[HSE06] SrCr3P4O14 (P21/c): computed band gap = 3.85 eV
[r2SCAN] Cr2VAs3 (P63/mcm): volumetric mass density = 6.30 g/cc, E_compound − E_competing phases = 19 meV per atom, cohesive energy = 3.85 eV per atom, total DOS at the Fermi energy = 0.47 per eV per atom
[r²SCAN+U] TlFeO3 (Pnma): volume per atom = 11.4 Å^3/atom; vs experimental value: volume = 11.28 Å³/atom (diffraction)
[PET-MAD-S 1.6 (machine-learned potential)] In4NAs3 (Amm2): lowest q = 0 optical phonon frequency ν_opt (minus sign if imaginary) = 36.51 1/cm
[r2SCAN] Cu4BaAs2(0001) surface (R-3m), terminated by Cu over Cu and As: out-of-plane displacement of outer copper atoms (positive away from the slab centre) = -0.44 Å
[r2SCAN] low-temperature Sn2Ni3: Ni 3d PDOS at EF (states/eV/Ni atom) = 0.67, Sn 5s PDOS at EF (states/eV/Sn atom) = 0.048, Sn 5p PDOS at EF (states/eV/Sn atom) = 0.34
[r²SCAN+rVV10] CsK2TlBr4 (P2/m): average net Bader charge per Cs atom = 0.82 e, average net Bader charge per K atom = 0.84 e, average net Bader charge per Tl atom = 0.68 e, average net Bader charge per Br atom = -0.80 e
[r2SCAN] GaBa2LiP2Se (I-4m2): volume per atom = 24.1 Å^3/atom